crystal  space group  theory  atomic volume [Å³ per atom]  lab value
ZrNCl  R-3m  optB88-vdW  17  volume 17.29 Å³/atom (diffraction)